Computed values

Within r2SCAN meta-GGA, cubic LiTiPtIn in F-43m is found to have a ΔHf of -0.75 eV atom⁻¹.

Within r2SCAN meta-GGA, the (11-20) surface of Al2NP in R3m (8.6 Å film) is found to have a surface electron affinity of 4.15 eV.

NiPdBe2 in P4/mmm was studied in DFT (PBEsol), where its density equals 7.75 g/cm^3 and its DOS at the Fermi level equals 0.34 per eV per atom.

hexagonal LaAuGe in P6_3mc (at 0.5 GPa) was studied in r2SCAN meta-GGA, where its mean atomic volume equals 23.8 Å^3/atom. Experimentally, LaAuGe (P63mc) at ambient pressure has a volume of 23.45 Å³/atom (diffraction).

Within GLLB-SC, lime (calcium oxide) (+0.8% [111] uniaxial strain) is found to have a harmonic mean of the directional hole effective masses of 0.990 m₀.

tetragonal TiNbMoAl5 in P4/mmm was studied in DFT (PBEsol), where its length of lattice vector a equals 3.896 Å, its cell length c equals 8.219 Å, its density equals 4.946 g/cm^3 and its mean NN distance equals 2.755 Å.

Within r2SCAN meta-GGA, orthorhombic MoBeP in Pnma is found to have a ΔHf of -0.35 eV atom⁻¹.

orthorhombic CaCl2 (calcium chloride) in Pca2_1 was studied in r²SCAN, at 0 K, by one route, where its spontaneous polarization equals 13.8 μC/cm².

Within r2SCAN meta-GGA, rhombohedral ScNb2C2 in R-3m is found to have a ΔHf of -0.66 eV atom⁻¹.

The (110) surface of CsCl-type RbBr in Pm-3m (14.4 Å film) was studied in DFT (PBEsol), where its surface electron affinity equals 1.56 eV.

Within PBE+D3(BJ), monoclinic AgAlCl2Br2 in Cm is found to have a ΔHf of -1.10 eV atom⁻¹.

rutile SnO2 in P42/mnm (started as rutile) was studied in DFT (PBEsol), where its mean atomic volume equals 12.2 Å^3/atom. In experiments on it, the volume is 11.97 Å³/atom (diffraction).

Within anisotropic Eliashberg theory in r²SCAN, Ti2InH2 in I4/mmm is found to have an anisotropic Eliashberg Tc (r2SCAN) of 0.2 K.

cubic Mn3SnC in Pm-3m was studied in r2SCAN meta-GGA, where its density equals 7.16 g/cm^3, its energy above the convex hull of competing phases equals -27 meV/atom, its E_coh per atom equals 4.21 eV atom⁻¹ and its DOS at the Fermi level equals 0.77 per eV per atom.

delafossite LuAgO2 in R-3m was studied in G0W0 from r²SCAN (with r²SCAN's spin-orbit coupling added), where its calculated G0W0+SOC direct band gap equals 4.59 eV and its calculated difference between the direct and fundamental band gaps (G0W0+SOC) equals 0.69 eV.

monoclinic Na6Ni3Sn7O20 in Pm was studied in r²SCAN+U (remark: the magnetic order is undecided), where its largest atomic magnetic moment equals 1.64 μ_B, its spontaneous magnetization equals 0.05 T and its ferromagnetic stabilization energy relative to the lowest competing magnetic order equals -7 meV per magnetic atom.